First-principles data

RuSn2 (I4/mcm), -2.4% [100] uniaxial strain by rSCAN -> calculated band gap 0.00 eV
(0001)-oriented Ni3Sn-type La3Al surface, 13.4 Å thick film by WC (remark: doubtful: it includes the strain energy of another functional's geometry) -> surface energy 1.01 J/m2
Rb3Bi2(PO4)3 (C2/c) by derived from HSE06, and from the study of self-trapping (r²SCAN, with the carrier's self-interaction removed), with any spin-orbit correction -> calculated band gap, with any spin-orbit shift, less the depth of the self-trapped electron's level 1.55 eV
ZnF2 (Pa-3), temperature: 300 by Boltzmann equation in PET-MAD, on a structure that the potential relaxed and DFT didn't -> mean lattice thermal conductivity at 300 K by the Boltzmann equation in a learned potential 4.65 W/(m K), lattice thermal conductivity in its best direction at 300 K by the Boltzmann equation in a learned potential 4.65 W/(m K), lattice thermal conductivity in its worst direction at 300 K by the Boltzmann equation in a learned potential 4.65 W/(m K), ratio of the best direction's lattice thermal conductivity to the worst's at 300 K by the Boltzmann equation in a learned potential 1.00, mean lattice thermal conductivity with one isotope of each element at 300 K by the Boltzmann equation in a learned potential 4.69 W/(m K), mean width of the phonons, as a share of their frequency, at 300 K by the Boltzmann equation in a learned potential 4.15 %
Cu5Zn2Al (I4/mmm) by vdW-DF3-opt2 -> density of states within about 0.2 eV of the Fermi level 0.268 states/eV per atom
Mn5Ru6Ge (Cmmm) by r²SCAN with spin–orbit coupling -> spin magnetisation 1.11 T
Mo3As (Pm-3n), slab: large by RPBE -> adsorption energy of N by RPBE -0.70 eV, adsorption energy of N less that of O by RPBE 0.21 eV
Cs4AuBr7 (C2/m) by r²SCAN+rVV10 -> states at the Fermi level 0.082 per eV per atom
CsLaS2 (R-3m), biaxially strained by +0.8% in the (11-20) plane by r²SCAN -> energy relative to the unstrained cell 0.967 meV/atom, mean in-plane stress, positive in tension 0.630 GPa
ordered Ba0.8Sr0.2Mg (P4/mmm) by r²SCAN -> elastic constant (C11) 24.1 GPa, elastic constant (C12) 13.8 GPa, elastic constant (C13) 13.8 GPa, elastic constant (C33) 24.8 GPa, elastic constant (C44) 18.0 GPa, elastic constant (C66) 18.5 GPa
UP2S7 (Fddd) by r²SCAN+rVV10 -> effective density of valence states at 300 K 6.1e+19 per cm³, distance to the next valence band of its spin 0.00 eV, distance to the valence top of the other spin 0.74 eV
MgBe2Te3 (Cc), missing Mg atom (V(Mg)), in the growth regime where the defect forms most readily by r²SCAN+rVV10 with HSE06 band edges (remark: further charges may be stable) -> formation energy with Fermi level at valence band top (charge -1) 2.15 eV, formation energy with Fermi level at valence band top (charge -2) 3.43 eV
CaYCu4Si4 (P4/mmm) by r²SCAN -> field gradient Vzz (Ca) 0.41 ×10²¹ V/m², field gradient's asymmetry (Ca) 0.00, quadrupole coupling size (Ca) 0.408 MHz, highest NQR line (Ca) 0.087 MHz, field gradient Vzz (Y) 1.74 ×10²¹ V/m², field gradient's asymmetry (Y) 0.00
Lu4NiGa12 (Im-3m) by r²SCAN -> interband ε2 (0.5 eV) 144, interband ε2 (0.75 eV) 76, interband ε2 (1 eV) 62, interband ε2 (1.25 eV) 54, interband ε2 (1.5 eV) 40, interband ε2 (2 eV) 32
C6H12AgN2O8 (P-1), biaxially strained by +2.4% in the (001) plane by OFR2 -> density of states within about 0.4 eV of the Fermi level 0.097 states/eV per atom
ordered PuAs0.75P0.25 (Pm-3m), biaxially strained by +1% in the (001) plane by CHGNet 0.3.0 (machine-learned potential) -> energy relative to the unstrained cell 1.594 meV/atom, mean in-plane stress, positive in tension 1.105 GPa
Be4S3O (P-43m), on the lattice of Be4Se3O by LDA -> lowest optical phonon at the zone centre (negative if imaginary) 207.4 cm⁻¹, mean electronic relative permittivity 5.051, long-wavelength refractive index (mean over directions) 2.247, birefringence (extraordinary less ordinary index) 0.000
AgAuF6 (P312) by r²SCAN -> bulk modulus 38 GPa
PbMnPtO6 (P-31c) by r²SCAN -> electrons per atom (filled shells, Pt 5d) 7.5, band centre from the valence band top (filled shells, Pt 5d) -3.97 eV, electrons per atom (filled shells, O 2p) 4.9, band centre from the valence band top (filled shells, O 2p) -3.61 eV
La2HfO5 (Cmcm) by r²SCAN -> mean Bader basin volume (La) 20.8 Å³, mean Bader basin volume (Hf) 10.7 Å³, mean Bader basin volume (O) 17.4 Å³
K6AuCl5 (C2/m) by HSE06 -> calculated least direct gap 4.81 eV, calculated band gap with spin-orbit coupling 4.67 eV, calculated least direct gap with spin-orbit coupling 4.69 eV
Au3Zn (I4/mmm) by r²SCAN -> bulk modulus 146 GPa
RbBiCo2Cl8 (R-3) by r²SCAN+U+rVV10 -> formation energy -1.25 eV/atom
Ba4GeSiS8 (Pmc21) by r²SCAN+rVV10 and r²SCAN (remark: signs depend on the cell's orientation) -> piezoelectric strain coefficient (d15) -0.3 pC/N, piezoelectric strain coefficient (d24) 4.5 pC/N, piezoelectric strain coefficient (d31) 0.1 pC/N, piezoelectric strain coefficient (d32) -1.5 pC/N, piezoelectric strain coefficient (d33) 1.0 pC/N
pyrochlore Y2Ru2O7, 3d core orbital of yttrium, reference: yttrium, in space group 194 by r²SCAN -> binding energy from the valence band top 156.73 eV, binding energy shift 0.93 eV, initial state part of the shift -1.10 eV, screening part of the shift 2.03 eV
TaNb2VS10 (Pm) by rVV10 -> volume 27.4 Å³/atom
Na4SrP2 (R-3m) by HSE06 (remark: without LO-TO splitting) -> highest zone-center phonon 261 cm-1
Sn2VMo2S10 (P-3m1) by rVV10 -> volume 20.4 Å³/atom
corundum-type Mg4Ta2O9 (P-3c1), at 3 GPa by HSE06 -> lattice constant a 5.125 Å, lattice constant c 13.93 Å, density 6.319 g/cm³, mean distance to the nearest neighbour 1.955 Å, shortest distance from O to its first shell of neighbours 1.894 Å, longest distance from O to its first shell of neighbours 2.176 Å [lab value: Mg4Ta2O9 (P-3c1) at ambient pressure: a = 5.165, c = 14.046 Å (diffraction)]
cubic Co2MnSi(110) on tetragonal Ga2AsP(100) [zincblende (110)] by r²SCAN+rVV10 -> shortest distance across 2.19 Å, interface dipole 0.49 eV
Na2WTe4O12 (C2/c), at T = 300 K by r²SCAN -> lattice thermal conductivity within one 100 nm grain (a) 1.3 W/(m K), lattice thermal conductivity within one 100 nm grain (b) 0.96 W/(m K), lattice thermal conductivity within one 100 nm grain (c) 1.1 W/(m K)
Cs2Na2ZrTe4 (C222) by r²SCAN+rVV10 -> electron effective mass 2.40 m_e